Calculations on tetragonal C4H8Br4Si (P-421c, #114) with HSE06 yield a computed Eg of 5.48 eV.
Calculations on trigonal Cs3AcTa2O8 (P-3m1, #164) with HSE06 yield a computed Eg^dir of 5.84 eV, a computed electronic band gap Eg with SOC included of 5.79 eV and a computed SOC-corrected minimum direct gap of 5.82 eV.
Calculations on rhombohedral BiP3 (R3, #146) with QSGW yield a computed Eg of 1.18 eV.
With r²SCAN, we obtain for Sc11Ru4 (Fm-3m) (remark: without LO-TO splitting) a highest-frequency Γ mode without LO–TO splitting of 284 cm⁻¹.
Calculations on monoclinic La3AuC (P21/m, #11) with r²SCAN yield a λ_dip (reflectance) of 610 nm and a reflectance at the dip minimum of 46 %.
With optB88-vdW, we obtain for triclinic Al2IClBr4 (P1, #1) (remark: doubtful: it includes the strain energy of another functional's geometry) a ΔHf of -1.42 eV/atom.
With r²SCAN, we obtain for rhombohedral Cu2Cr3SbS8 (R-3m, #166) a maximum spin moment within an atomic sphere of 2.73 μ_B.
Experimentally, Sr2ZnWO6 (Fm-3m) has a volume of 12.59 Å³/atom (diffraction). With r²SCAN, we obtain for cubic Sr2ZnWO6 (Fm-3m, #225) a volume per atom of 12.5 Å³ per atom.
Calculations on monoclinic KTlSiSe3 (C2/m, #12) with r²SCAN+rVV10 yield a closest Si–Se contact distance of 2.23 angstrom, a closest Tl–Se contact distance of 3.05 angstrom and a closest K–Se contact distance of 3.33 angstrom.
With r²SCAN, we obtain for tetragonal YRhAg2 (I4/mmm, #139) an unscreened Drude ħω_p of 4.31 eV, a minimum unscreened ħω_p over polarizations of 4.06 eV, a lowest bulk plasmon energy of 6.96 eV, a percentage of solar radiation absorbed by an opaque slab of 48 %, a visible light transmission (VLT) through a 10 nm film of 26 % and a hyperbolic spectral bandwidth Δ(ħω) of 0.00 eV.
Calculations on tetragonal KPaO2Se (P4mm, #99) with r²SCAN yield a ΔHf of -2.79 eV/atom.
With r²SCAN, we obtain for rhombohedral Nb3W2Mo2 (R-3m, #166) a free-carrier plasma frequency of 6.90 eV, a root-mean-square Fermi velocity of 7.92 ×10⁵ m/s, a ρ0λ product of 8.59 ×10⁻¹⁶ Ω m², a minimum plasma frequency of 6.58 eV, a maximum Drude plasma frequency of 7.05 eV and a figure of merit ρλ along the optimal transport axis of 8.43 ×10⁻¹⁶ Ω m².